SrO [No. 194] by r²SCAN (remark: without LO-TO splitting) => highest phonon wavenumber at q = 0 (without LO–TO splitting) 478 1/cm; vs experiment: SrO (Fm-3m): highest zone-centre phonon = 224.2 cm⁻¹ (TO mode)